BaMgIn2Ge [Imm2] by PET-OMat-S (machine-learned potential) → volume 28.4 Å³ per atom
LaZn2Ga [P63/mmc] by r2SCAN meta-GGA → volume 20.9 Å³ per atom
Ti6Al3C2N [P6322], -0.75% biaxial strain parallel to (0001) by DFT (PBEsol) → volume 13.2 Å³ per atom
La3IrAg [Pnma] by r2SCAN meta-GGA → volume 29.7 Å³ per atom
Li7AlNb2O10 [P-1] by r2SCAN meta-GGA → volume 9.0 Å³ per atom
Cd6S2Te3Se [P1] by DFT-LDA → volume 28.9 Å³ per atom
tetragonal indium(II) telluride by r2SCAN-L → volume 33.4 Å³ per atom [experimental value: InTe (Fm-3m): volume = 29.22 Å³/atom (diffraction)]
Mn4SSeTe2 [R3m] by r2SCAN meta-GGA → volume 28.1 Å³ per atom
CsIF [I4/mmm] by CHGNet 0.3.0+D3(BJ) (machine-learned potential) (remark: doubtful: it relaxed to a cell whose proportions differ from the given one's by over 8%) → volume 34.2 Å³ per atom
CaMn4Sn6 [I-42m] by r2SCAN meta-GGA → volume 22.2 Å³ per atom
AcAlTeO6 [P-31c] by r2SCAN meta-GGA → volume 13.6 Å³ per atom
Cs2Ce2SeS3 [P3m1] by r2SCAN+rVV10 → volume 32.2 Å³ per atom
Ba4AuI2Cl [P2/m] by r2SCAN+rVV10 → volume 39.0 Å³ per atom
Nb3Mo13 [Amm2], -1.6% biaxial strain parallel to (001) by HSE06 hybrid DFT → volume 15.5 Å³ per atom
CsKAs [R-3m] by r2SCAN meta-GGA → volume 38.3 Å³ per atom
Mn3N [P6322] by r2SCAN+rVV10 → volume 11.6 Å³ per atom
KGaBr3 [P21/m] by r2SCAN+rVV10 → volume 36.4 Å³ per atom
Cu3Sb2 [Ibam] by r2SCAN meta-GGA → volume 17.9 Å³ per atom
CsZr2V3O12 [P213] by r2SCAN meta-GGA → volume 17.5 Å³ per atom
TiFeO3 [Amm2] by HISS → volume 11.7 Å³ per atom [experimental value: TiFeO3 (R-3): volume = 10.53 Å³/atom (diffraction)]
NbIr [Pmma] by SCAN → volume 15.5 Å³ per atom [experimental value: NbIr (P4/mmm): volume = 15.65 Å³/atom (diffraction)]
Mn2SiN [P63/mmc] by r2SCAN meta-GGA → volume 11.3 Å³ per atom
C15H15F3N4O2 [P-1] by r2SCAN+rVV10 → volume 9.3 Å³ per atom
Cd3(SH)S2Cl [Pmn21] by r2SCAN+rVV10 → volume 23.6 Å³ per atom